First-principles data

Formula; Symmetry; System; Theory; Theoretical Eg [eV]; experimental value
KSb; P2₁/c; -; r2SCAN+rVV10; 0.94; band gap = 0.9 eV
Cs2CaO2; P-3m1; -; DD-RSH-CAM; 3.09; -
orthorhombic magnesium tin nitride; -; -; HSE; 2.34; MgSnN2 (alloy, Fm-3m): band gap = 2.3 eV
CaGeN; P4/nmm; ε_[001] = +3%, uniaxial; GGA-PBEsol; 0.00; -